Simulation summary

[r2SCAN] rhombohedral CuNiBaGe (R3m, no. 160): interband contribution to ε2 at 0.5 eV = 26, interband contribution to ε2 at 0.75 eV = 34, interband contribution to ε2 at 1 eV = 25, interband contribution to ε2 at 1.25 eV = 19, interband contribution to ε2 at 1.5 eV = 16, interband contribution to ε2 at 2 eV = 11
[r2SCAN] orthorhombic RuGd3O7 (Cmc21, no. 36), 3d core orbital of ruthenium, reference: ruthenium, in space group 194: initial-state term of the binding energy shift ΔEB = 1.33 eV
[r2SCAN+rVV10] monoclinic NbKOBr4 (C2, no. 5): energy above the convex hull = 0.0 meV/atom, cohesive energy = 4.06 eV per atom, calculated density = 4.10 g cm⁻³
[r2SCAN] monoclinic Be2Si2AsP3 (C2, no. 5): highest linear electro-optical (Pockels) coefficient = 0.95 pm/V, maximum electro-optic figure of merit n³r = 25.6 pm/V, largest n³r divided by the dielectric constant along the field = 2.54 pm/V
[r2SCAN] MgAl2Si2 (P-3m1), Al and Mg on each other's sites, charge: 0: defect formation energy E_form of a closely spaced antisite pair = 1.14 eV
[PET-OMat-S (machine-learned potential)] rhombohedral AgZn (R-3m, no. 166): atomic volume = 16 Å3/atom; vs measured: AgZn (Pm-3m): volume = 15.72 Å³/atom (diffraction)
[r2SCAN with HSE06 band edges] Ru/InAlP2(110) stack (remark: this method failed a lab check: a barrier's change between two contacts on one III–V crystal; this method failed a lab check: a barrier's change between two nitrides or other such compounds on Si or Ge): barrier height ΦBn = 0.919 eV, barrier height ΦBp = 1.31 eV
[rVV10] orthorhombic Ti3Zr3Te4 (Amm2, no. 38): density of states within about 0.4 eV of the Fermi energy = 0.842 states/eV per atom, isotropic shear modulus μ (Hill approximation) = 30.25 GPa, modulus of elasticity (Hill average) = 74.97 GPa, largest normal-mode wavenumber at the simulation cell's Brillouin-zone center = 233.9 1/cm, excess enthalpy over a mechanical mixture of I4/mmm Zr3Te2 and I4/mmm Ti3Te2 = 33.87 meV/atom, Poisson's ratio from the Hill-averaged bulk and shear moduli = 0.239